First-principles data

Task: estimate the r²SCAN result for Sr3Cu2IrO9 (P-3m1).
Answer: bulk resistivity times mean free path along the axis where the product is largest 970 ×10⁻¹⁶ Ω m²

Q: What does PBEsol give for ordered GaP0.4As0.4Sb0.2 (R3m) ((10-10) in-plane biaxial strain of +1%, no out-of-plane cell relaxation)?
A: The lowest optical phonon frequency at Γ (imaginary shown as negative) is 38.55 cm^-1.

Task: estimate the HSE06 result for YSbO3 (R-3).
Answer: atomic volume 26.1 Å³ per atom

Task: estimate the HSE06+SOC result for p-type transport in tungsten trioxide (WO3) (Pnma).
Answer: Seebeck coefficient S at T = 300 K and doping concentration 1e+18 cm⁻³ 767 μV/K, Seebeck coefficient S at T = 300 K and doping concentration 1e+19 cm⁻³ 569 μV/K, Seebeck coefficient S at T = 300 K and doping concentration 1e+20 cm⁻³ 373 μV/K and Seebeck coefficient S at T = 300 K and doping concentration 1e+21 cm⁻³ 192 μV/K

Q: What does r²SCAN give for CuAg12Au3 (P4/mmm)?
A: The colour parameter L* is 96, the a* (CIELAB colour) is -2, the color parameter b* is 20 and the C* (CIELAB color) is 20.

Task: estimate the HSE06 result for strontium tetrafluoroborate (Sr(BF4)2) (C2/m).
Answer: calculated VBM–CBM gap 10.81 eV

Task: estimate the vdW-DF2 result for PuCoC2 (Amm2) (under biaxial strain of +2.25% in the (001) plane).
Answer: DOS within ~0.2 eV of E_F 1.475 states/eV per atom, Fermi-surface average of v_F 0.871 10⁵ m/s, spin polarization near E_F 90.21 % and largest local spin magnetic moment μ_spin 5.088 μ_B

Q: What does PBEsol give for Al5N2Sb3 (Imm2)?
A: The lowest optical phonon frequency at Γ (imaginary shown as negative) is 60.78 cm^-1.

Task: estimate the SevenNet-0 (machine-learned potential) result for CaZrN2 (R-3m).
Answer: lowest optical phonon frequency at Γ (imaginary shown as negative) 108.2 cm^-1

Task: estimate the r²SCAN result for BaZr(BO3)2 (R-3c).
Answer: atomic volume 13.2 Å³ per atom
As measured, BaZr(BO3)2 (R3c) has a volume of 13.07 Å³/atom (diffraction).

Task: estimate the LDA result for Ge3Pb5 (Fmm2) (remark: doubtful: it includes the strain energy of another functional's geometry).
Answer: formation energy from the elements 0.29 eV atom⁻¹

Q: What does r²SCAN give for Sr3Ga2P4 (C2/c) (600 K)?
A: The a-axis lattice thermal conductivity of a single 100 nm grain is 0.95 W m⁻¹ K⁻¹, the phonon thermal conductivity in the b direction inside one 100 nm grain is 1.0 W m⁻¹ K⁻¹ and the grain-interior phonon thermal conductivity parallel to c at 100 nm grain size is 0.91 W m⁻¹ K⁻¹.

Q: What does r2SCAN+U give for ScVSbO6 (C2/c) (300 K)?
A: The phononic part of the thermal conductivity is 6.2 W m⁻¹ K⁻¹, the isotopically pure lattice thermal conductivity is 6.3 W m⁻¹ K⁻¹, the lattice thermal conductivity κ_L for 100 nm grains is 4.3 W m⁻¹ K⁻¹, the phonon thermal diffusivity is 2.3 mm²/s, the heat capacity at constant volume (C_v) is 2.71 MJ/(m³ K) and the heat-capacity-weighted anharmonic linewidth (% of frequency) is 2.1.

Task: estimate the r2SCAN+SOC result for Zr2TiPd4As4 (Pm) (remark: The undoped crystal's own electrons and holes change the coefficient by 10 μV/K or more up to 10²⁰ per cm³ at 300 K, up to 10²¹ at 600 K and up to 10²¹ at 900 K, and the second set's often at heavier doping and lower temperature too. Those values, of which some even have their sign reversed, hang on the overlap, and on giving electrons and holes the same relaxation time. r2SCAN can close a real gap. HSE06 gives these bands no gap).
Answer: thermopower S at 300 K (undoped, direction of third-highest electrical conductivity) -12 μV/K, thermopower S at 600 K (undoped, direction of third-highest electrical conductivity) -23 μV/K and thermopower S at 900 K (undoped, direction of third-highest electrical conductivity) -36 μV/K

Task: estimate the r²SCAN result for La2RhCu (Amm2).
Answer: atomic volume 24.2 Å³ per atom

Q: What does r²SCAN give for Cu2ZnSnSe3S (Cm)?
A: The 3d orbital population per Cu atom (occupied states) is 9.8, the normalized first moment of the occupied Cu 3d projected density of states about E_F is -2.00 eV, the 3d orbital population per Zn atom (occupied states) is 10, the normalized first moment of the occupied Zn 3d projected density of states about E_F is -7.50 eV, the 5s orbital population per Sn atom (occupied states) is 1.3 and the normalized first moment of the occupied Sn 5s projected density of states about E_F is -8.80 eV.